Computed values

| formula | space group | case | functional | result | experimental value |
|---|---|---|---|---|---|
| In3AlP4 | P3m1 | on the lattice of Ga3AlP4 | PBEsol | computed band-gap energy 0.97 eV | In3AlP4 (alloy, P63mc): band gap 2.05 eV (nanostructure, 300 K, cathodoluminescence) |
| Al3AsTe3 | No. 8 | - | HSE06+D3 | formation energy from the elements -0.49 eV atom⁻¹ | - |
| KS5SiTa | No. 2 | - | r2SCAN+rVV10 | atomic volume 27.9 Å^3/atom | - |
| BaAgAuTe2 | Pnma | - | HSE06 | computed band-gap energy 1.11 eV | - |